Calculated properties

formula & space group & system & theory & result & experimental value \\
\hline
A15 Mo3Ga & Pm-3n & - & PET-OMAD-S (machine-learned potential) & lowest zone-center optical phonon frequency (negative if imaginary) 146.0 cm^-1; orientation-averaged linear thermal expansion coefficient α$_{L}$(300 K) 6.489 10⁻⁶/K; thermodynamic Grüneisen parameter γ$_{th}$ at 300 K 1.735; molar heat capacity at constant pressure and 300 K 93.32 J/(mol K); S_298.15 113.08 J/(mol K) & - \\
RuRhNiAl$_{3}$ intermetallic & P4mm, #99 & - & PBEsol & lowest zone-center optical phonon frequency (negative if imaginary) 121.8 cm^-1; orientation-averaged linear thermal expansion coefficient α$_{L}$(300 K) 8.860 10⁻⁶/K; thermodynamic Grüneisen parameter γ$_{th}$ at 300 K 1.821; molar heat capacity at constant pressure and 300 K 135.54 J/(mol K); S_298.15 147.42 J/(mol K) & - \\
otavite (cadmium carbonate) (CdCO3) & R-3c, #167 & - & PBEsol & lowest zone-center optical phonon frequency (negative if imaginary) 89.05 cm^-1; orientation-averaged linear thermal expansion coefficient α$_{L}$(300 K) 8.236 10⁻⁶/K; thermodynamic Grüneisen parameter γ$_{th}$ at 300 K 1.008; molar heat capacity at constant pressure and 300 K 81.85 J/(mol K); S_298.15 98.00 J/(mol K) & linear thermal expansion coefficient -5.6 10⁻⁶/K (otavite, along a, 293 to 593 K), heat capacity 82.39 J/(mol K) (G0_2 (calcite type), 298.15 K), standard entropy 25.2 cal/(mol K) (298 K) \\
C15 CaAl$_{2}$ & Fd-3m, #227 & - & PBEsol & lowest zone-center optical phonon frequency (negative if imaginary) 183.7 cm^-1; orientation-averaged linear thermal expansion coefficient α$_{L}$(300 K) 15.96 10⁻⁶/K; thermodynamic Grüneisen parameter γ$_{th}$ at 300 K 1.526; molar heat capacity at constant pressure and 300 K 71.79 J/(mol K); S_298.15 85.50 J/(mol K) & standard entropy 85.4 J/(mol K) (298 K) \\
antifluorite diiridium phosphide (Ir2P) & - & - & PBEsol & lowest zone-center optical phonon frequency (negative if imaginary) 184.7 cm^-1; orientation-averaged linear thermal expansion coefficient α$_{L}$(300 K) 7.128 10⁻⁶/K; thermodynamic Grüneisen parameter γ$_{th}$ at 300 K 2.449; molar heat capacity at constant pressure and 300 K 69.36 J/(mol K); S_298.15 90.81 J/(mol K) & - \\
tetragonal strontium tungstate (SrWO4) & - & - & PBEsol & lowest zone-center optical phonon frequency (negative if imaginary) 67.46 cm^-1; orientation-averaged linear thermal expansion coefficient α$_{L}$(300 K) 11.75 10⁻⁶/K; thermodynamic Grüneisen parameter γ$_{th}$ at 300 K 1.136; molar heat capacity at constant pressure and 300 K 116.58 J/(mol K); S_298.15 141.78 J/(mol K) & linear thermal expansion coefficient 13.21 10⁻⁶/K (scheelite, along c, 303 K, X-ray powder diffraction), heat capacity 31.413 cal/(mol K) (298 K), standard entropy 138 J/(mol K) (tetragonal, 298 K) \\
rutile-type silica (SiO2) & - & at 16 GPa & PET-OMAD-S (machine-learned potential) & lowest zone-center optical phonon frequency (negative if imaginary) 187.5 cm^-1; orientation-averaged linear thermal expansion coefficient α$_{L}$(300 K) 3.063 10⁻⁶/K; linear thermal expansivity normal to the c-axis at 300 K 3.912 10⁻⁶/K; c-axis coefficient of thermal expansion (CTE) at 300 K 1.366 10⁻⁶/K; thermodynamic Grüneisen parameter γ$_{th}$ at 300 K 1.103; molar heat capacity at constant pressure and 300 K 40.17 J/(mol K) & SiO2 (stishovite, P42/mnm) at ambient pressure: linear thermal expansion coefficient 8 10⁻⁶/K (along a, 291 to 773 K), linear thermal expansion coefficient 4.1 10⁻⁶/K (along c, 298 to 673 K), Grüneisen parameter 1.35 (298 K), heat capacity 42.3 J/(mol K) \\
RhAl3 & Pm-3m & - & PET-OMAD-S (machine-learned potential) & lowest zone-center optical phonon frequency (negative if imaginary) 130.1 cm^-1; orientation-averaged linear thermal expansion coefficient α$_{L}$(300 K) 14.44 10⁻⁶/K; thermodynamic Grüneisen parameter γ$_{th}$ at 300 K 2.257; molar heat capacity at constant pressure and 300 K 92.32 J/(mol K); S_298.15 113.52 J/(mol K) & - \\
CaCu$_{5}$ intermetallic & P6/mmm, #191 & - & PET-OMAD-S (machine-learned potential) & lowest zone-center optical phonon frequency (negative if imaginary) 91.59 cm^-1; orientation-averaged linear thermal expansion coefficient α$_{L}$(300 K) 14.36 10⁻⁶/K; thermodynamic Grüneisen parameter γ$_{th}$ at 300 K 1.545; molar heat capacity at constant pressure and 300 K 144.84 J/(mol K); S_298.15 205.68 J/(mol K) & - \\
L12 NbZn$_{3}$ & Pm-3m, #221 & - & PBEsol & lowest zone-center optical phonon frequency (negative if imaginary) 146.5 cm^-1; orientation-averaged linear thermal expansion coefficient α$_{L}$(300 K) 10.62 10⁻⁶/K; thermodynamic Grüneisen parameter γ$_{th}$ at 300 K 1.640; molar heat capacity at constant pressure and 300 K 96.76 J/(mol K); S_298.15 130.08 J/(mol K) & - \\
stannite copper zinc germanium selenide (Cu2ZnGeSe4) & I-42m, #121 & - & PET-OMAD-S (machine-learned potential) & lowest zone-center optical phonon frequency (negative if imaginary) 62.66 cm^-1; orientation-averaged linear thermal expansion coefficient α$_{L}$(300 K) 7.367 10⁻⁶/K; thermodynamic Grüneisen parameter γ$_{th}$ at 300 K 0.804; molar heat capacity at constant pressure and 300 K 190.40 J/(mol K); S_298.15 296.56 J/(mol K) & - \\
CaMg2Bi2 & P-3m1 & - & PBEsol & lowest zone-center optical phonon frequency (negative if imaginary) 57.80 cm^-1; orientation-averaged linear thermal expansion coefficient α$_{L}$(300 K) 15.62 10⁻⁶/K; linear thermal expansivity normal to the c-axis at 300 K 13.64 10⁻⁶/K; c-axis coefficient of thermal expansion (CTE) at 300 K 19.57 10⁻⁶/K; thermodynamic Grüneisen parameter γ$_{th}$ at 300 K 1.320; molar heat capacity at constant pressure and 300 K 121.65 J/(mol K) & - \\
half-Heusler ScNiSb & - & - & PBEsol & lowest zone-center optical phonon frequency (negative if imaginary) 204.4 cm^-1; orientation-averaged linear thermal expansion coefficient α$_{L}$(300 K) 9.732 10⁻⁶/K; thermodynamic Grüneisen parameter γ$_{th}$ at 300 K 1.596; molar heat capacity at constant pressure and 300 K 70.65 J/(mol K); S_298.15 89.85 J/(mol K) & - \\
D022 NbAl3 & I4/mmm & - & PBEsol & lowest zone-center optical phonon frequency (negative if imaginary) 174.4 cm^-1; orientation-averaged linear thermal expansion coefficient α$_{L}$(300 K) 8.718 10⁻⁶/K; linear thermal expansivity normal to the c-axis at 300 K 8.163 10⁻⁶/K; c-axis coefficient of thermal expansion (CTE) at 300 K 9.829 10⁻⁶/K; thermodynamic Grüneisen parameter γ$_{th}$ at 300 K 1.509; molar heat capacity at constant pressure and 300 K 88.48 J/(mol K) & - \\
baddeleyite (zirconia) (ZrO2) & - & at 12 GPa & PBEsol & lowest zone-center optical phonon frequency (negative if imaginary) 186.4 cm^-1; orientation-averaged linear thermal expansion coefficient α$_{L}$(300 K) 3.595 10⁻⁶/K; thermodynamic Grüneisen parameter γ$_{th}$ at 300 K 0.609; molar heat capacity at constant pressure and 300 K 54.63 J/(mol K); S_298.15 46.71 J/(mol K) & ZrO2 (P21/c) at ambient pressure: heat capacity 55.5 J/(mol K) (298 K, unstabilized); ZrO2 (monoclinic, P21/c) at ambient pressure: linear thermal expansion coefficient 7.7 10⁻⁶/K (ceramic, mean up to the stated temperature), standard entropy 50.32 J/(mol K) (298 K) \\
Ti2RuCu & P4/mmm & - & PET-OMAD-S (machine-learned potential) & lowest zone-center optical phonon frequency (negative if imaginary) 136.7 cm^-1; orientation-averaged linear thermal expansion coefficient α$_{L}$(300 K) 11.22 10⁻⁶/K; thermodynamic Grüneisen parameter γ$_{th}$ at 300 K 1.944; molar heat capacity at constant pressure and 300 K 95.24 J/(mol K); S_298.15 130.28 J/(mol K) & - \\
hexagonal-diamond germanium (Ge) & P6$_{3}$/mmc, #194 & at 1.5 GPa & PET-OMAD-S (machine-learned potential) & lowest zone-center optical phonon frequency (negative if imaginary) 56.88 cm^-1; orientation-averaged linear thermal expansion coefficient α$_{L}$(300 K) 4.737 10⁻⁶/K; linear thermal expansivity normal to the c-axis at 300 K 6.001 10⁻⁶/K; c-axis coefficient of thermal expansion (CTE) at 300 K 2.209 10⁻⁶/K; thermodynamic Grüneisen parameter γ$_{th}$ at 300 K 0.615; molar heat capacity at constant pressure and 300 K 23.15 J/(mol K) & Ge (Fd-3m) at ambient pressure: linear thermal expansion coefficient 5.75 10⁻⁶/K (300 K, handbook value), Grüneisen parameter 0.72 (at normal volume (V/V0 = 1)); Ge (cubic, Fd-3m) at ambient pressure: linear thermal expansion coefficient 5.9 10⁻⁶/K (298 K); Ge (diamond, Fd-3m) at ambient pressure: linear thermal expansion coefficient 5.75 10⁻⁶/K, heat capacity 22.5 J/(mol K) (273 to 373 K) \\
LiMgPtSn intermetallic & F-43m, #216 & - & PET-OMAD-S (machine-learned potential) & lowest zone-center optical phonon frequency (negative if imaginary) 118.2 cm^-1; orientation-averaged linear thermal expansion coefficient α$_{L}$(300 K) 16.23 10⁻⁶/K; thermodynamic Grüneisen parameter γ$_{th}$ at 300 K 1.911; molar heat capacity at constant pressure and 300 K 94.12 J/(mol K); S_298.15 131.76 J/(mol K) & - \\
BeZnSeTe & R3m & - & PET-OMAD-S (machine-learned potential) & lowest zone-center optical phonon frequency (negative if imaginary) 58.93 cm^-1; orientation-averaged linear thermal expansion coefficient α$_{L}$(300 K) 8.023 10⁻⁶/K; linear thermal expansivity normal to the c-axis at 300 K 9.287 10⁻⁶/K; c-axis coefficient of thermal expansion (CTE) at 300 K 5.497 10⁻⁶/K; thermodynamic Grüneisen parameter γ$_{th}$ at 300 K 0.868; molar heat capacity at constant pressure and 300 K 89.00 J/(mol K) & - \\
AuAgLi$_{2}$ intermetallic & Fm-3m, #225 & - & PBEsol & lowest zone-center optical phonon frequency (negative if imaginary) 88.01 cm^-1; orientation-averaged linear thermal expansion coefficient α$_{L}$(300 K) 28.67 10⁻⁶/K; thermodynamic Grüneisen parameter γ$_{th}$ at 300 K 2.062; molar heat capacity at constant pressure and 300 K 93.64 J/(mol K); S_298.15 135.56 J/(mol K) & - \\
perovskite KMgF3 & Pm-3m & - & PBE & lowest zone-center optical phonon frequency (negative if imaginary) 139.8 cm^-1; orientation-averaged linear thermal expansion coefficient α$_{L}$(300 K) 19.60 10⁻⁶/K; thermodynamic Grüneisen parameter γ$_{th}$ at 300 K 1.441; molar heat capacity at constant pressure and 300 K 112.00 J/(mol K); S_298.15 127.45 J/(mol K) & Grüneisen parameter 1.6 \\
antifluorite sodium oxide (Na2O) & - & - & PBEsol & lowest zone-center optical phonon frequency (negative if imaginary) 238.4 cm^-1; orientation-averaged linear thermal expansion coefficient α$_{L}$(300 K) 26.95 10⁻⁶/K; thermodynamic Grüneisen parameter γ$_{th}$ at 300 K 1.505; molar heat capacity at constant pressure and 300 K 69.27 J/(mol K); S_298.15 75.24 J/(mol K) & heat capacity 69.1 J/(mol K) (298 K), standard entropy 72.8 J/(mol K) (298 K) \\
strontium copper selenide (SrCu$_{2}$Se$_{2}$) & I4/mmm, #139 & - & PET-OMAD-S (machine-learned potential) & lowest zone-center optical phonon frequency (negative if imaginary) 80.69 cm^-1; orientation-averaged linear thermal expansion coefficient α$_{L}$(300 K) 28.42 10⁻⁶/K; linear thermal expansivity normal to the c-axis at 300 K 23.35 10⁻⁶/K; c-axis coefficient of thermal expansion (CTE) at 300 K 38.56 10⁻⁶/K; thermodynamic Grüneisen parameter γ$_{th}$ at 300 K 2.606; molar heat capacity at constant pressure and 300 K 129.30 J/(mol K) & - \\
potassium gold phosphide (K$_{2}$AuP) & Cmcm, #63 & - & PBEsol & lowest zone-center optical phonon frequency (negative if imaginary) 47.55 cm^-1; orientation-averaged linear thermal expansion coefficient α$_{L}$(300 K) 33.86 10⁻⁶/K; thermodynamic Grüneisen parameter γ$_{th}$ at 300 K 1.563; molar heat capacity at constant pressure and 300 K 100.24 J/(mol K); S_298.15 170.84 J/(mol K) & - \\